Simulation summary

Calculations on tetragonal V$_{2}$Co$_{3}$ (I4/mmm) (P = 4 GPa) with SevenNet-l3i5 (machine-learned potential) (remark: without LO-TO splitting) yield a maximum zone-center phonon frequency (no LO-TO splitting) of 306 cm^-1.
Calculations on trigonal MgBe$_{2}$N$_{2}$ (P$\bar{3}$m1) with PET-OMAD-S (machine-learned potential) (remark: without LO-TO splitting) yield a maximum zone-center phonon frequency (no LO-TO splitting) of 803 cm^-1.
With r²SCAN, we obtain for Ni2AgZn (P4/mmm) (remark: without LO-TO splitting) a maximum zone-center phonon frequency (no LO-TO splitting) of 249 cm^-1.
With GGA-PBEsol, we obtain for B20 MnSi ((001) in-plane biaxial strain of +0.75%) (remark: without LO-TO splitting) a maximum zone-center phonon frequency (no LO-TO splitting) of 474 cm^-1. As measured, unstrained MnSi (P213) has a highest zone-centre phonon of 447 cm⁻¹ (single crystal, 288 K, Raman scattering).